According to PBEsol+DMFT at 600 K with a fixed double counting, paramagnetic, Mn₃Al₂Si₄ (space group C2) (double counting: fixed, kelvin: 600) has a gap in the paramagnetic DMFT spectral function of 0.0 eV, an effective mass enhancement from dynamical mean-field theory of 1.6, a Sommerfeld coefficient γ per formula unit from DMFT of 26.3 mJ/(mol K²), a largest dynamically screened local magnetic moment along a single axis in the paramagnetic phase (DMFT) of 0.5 Bohr magnetons and a largest equal-time local moment ⟨m_z²⟩^(1/2) from dynamical mean-field theory (DMFT) of 1.90 Bohr magnetons.

According to PBEsol, AlB2-type zirconium diboride (space group P6/mmm) (-1.6% isotropic strain within the (112̄0) plane) has a lowest zone-centre optic mode frequency (negative when imaginary) of 471.9 1/cm, an EPC constant λ of 0.111 and an electron mean free path (EMFP) at 300 K of 55.56 nm.

At the r2SCAN level, ordered Mg₀.₅Hg₀.₅S₂C₂N₂ (space group P1̄) shows a magnetic moment of 0.00 μB/atom.

At the r2SCAN level, NaTa₃O₈ (space group Ibam) shows a magnetic moment of 0.00 μB/atom.

According to r2SCAN, Rh₃CdPb₂ (space group P6/mmm) has an E_f of -0.12 eV atom⁻¹.

At the PBE+D3(BJ) level, a sheet of BiSbSe3 (space group R3m) (2 layers) shows a cleavage energy Ecl of 0.42 J m⁻².

At the MACE-MPA-0 (machine-learned potential) level, AgCuAl2 (space group Pmm2) shows an E_f of -0.06 eV atom⁻¹.

According to PBE, Li₃In (space group C2/m) has a magnetic moment of 0.00 μB/atom.

At the r2SCAN level, AlBPSb (space group P3m1) shows a S-wave velocity of the polycrystalline material of 3.978 km/s and a Debye temperature (elastic) of 486.6 K.

According to r2SCAN, the (1 1 1) surface plane of LaNiBC (space group P4/nmm) (nonmagnetic calculation) has a work function φ of 3.27 eV.

According to a hybrid's calculation of manganese's light (HSE06 ΔSCF on r2SCAN+U's structure, scaled to measurement), K₂MgAs₂O₇ (space group P4̄2₁m) has a Mn²⁺ photoluminescence (PL) energy of 2.09 eV.

At the PET-OMAD-S (machine-learned potential) level, B2 ruthenium aluminide (space group Pm3̄m) (P = 6 GPa) (remark: without LO-TO splitting) shows a highest optical phonon frequency at Γ of 335 1/cm.

According to r2SCAN+rVV10, FeGaO₂(OH)₂ (space group Pm) has a density ρ of 4.95 g/cc and a cohesive energy per atom of 4.61 eV atom⁻¹.

According to LDA, Li₆BiAs (space group P4/mmm) has a lowest zone-centre optic mode frequency (negative when imaginary) of 61.88 1/cm.

At the r2SCAN level, La3Zr2N5I2 (space group I4/mmm) shows a calculated electronic band gap of 1.89 eV.

According to r2SCAN, tetragonal rubidium tantalate has a density ρ of 7.86 g/cc, a decomposition energy (negative if stable) of 21 meV/atom and a cohesive energy per atom of 6.28 eV atom⁻¹.

At the PBE level, Ti₂PtAl (space group P3m1) (fixed Ti₂CuAl cell) (remark: doubtful) shows a ⟨vF⟩ of 2.643 10⁵ m/s.

According to r2SCAN, Rb3Pu4O13 (space group I4/mmm) has an E_f of -2.53 eV atom⁻¹.

According to r2SCAN, CsPaB₂O₆ (space group Pmn2₁) has an optical dielectric constant of 3.00, a lowest zone-center optical phonon frequency of -36 1/cm and a maximum zone-center phonon frequency with LO-TO splitting of 1479 1/cm.

According to a learned potential, quasi-harmonic to first order, on a structure that the potential relaxed and DFT didn't, Pd₅Ga₃ (space group Pbam) has a mean linear thermal expansivity at 300 K calculated with a machine-learned force field (MLFF) of 13.2 10⁻⁶/K, a mean linear thermal expansion coefficient from 300 to 1000 K predicted by a machine-learning potential of 13.6 10⁻⁶/K, a Grüneisen parameter γ at 300 K (MLIP) of 2.39, a (∂P/∂T)_V at 300 K from a machine-learned interatomic potential of 6.61 MPa/K, a lattice thermal expansion coefficient (1/a)(da/dT) at 300 K with an ML potential of 12.7 10⁻⁶/K and a coefficient of thermal expansion in the b direction at 300 K calculated with a machine learning interatomic potential of 10.5 10⁻⁶/K.

At the HSE06 level, Li₃(CN₂)(OCN) (space group P3m1) shows a volume of 11.6 A^3/atom.

Measurements on NaCl (NaCl type, Fm-3m) find a band gap of 8.5 eV. At the r2SCAN level, zinc-blende sodium chloride shows a calculated minimum direct band gap of 5.55 eV.

Experiment gives unstrained AlP (F-43m) a smallest direct gap of 3.6 eV (298 K, at zone centre). At the LDA level, zinc-blende aluminum phosphide (space group F4̄3m) (under uniaxial strain of +2.4% in the [001] direction, other dimensions fixed) shows a calculated smallest direct gap of 2.977 eV.

At the MACE-MPA-0+D3(BJ) (machine-learned potential) level, ordered In₀.₅Al₀.₅As₀.₅Sb₀.₅ (space group Pmm2) (uniaxially strained by +2.4% along [001]) shows an energy relative to the unstrained structure of 1.953 meV/atom and a uniaxial stress (tension positive) of 0.938 GPa.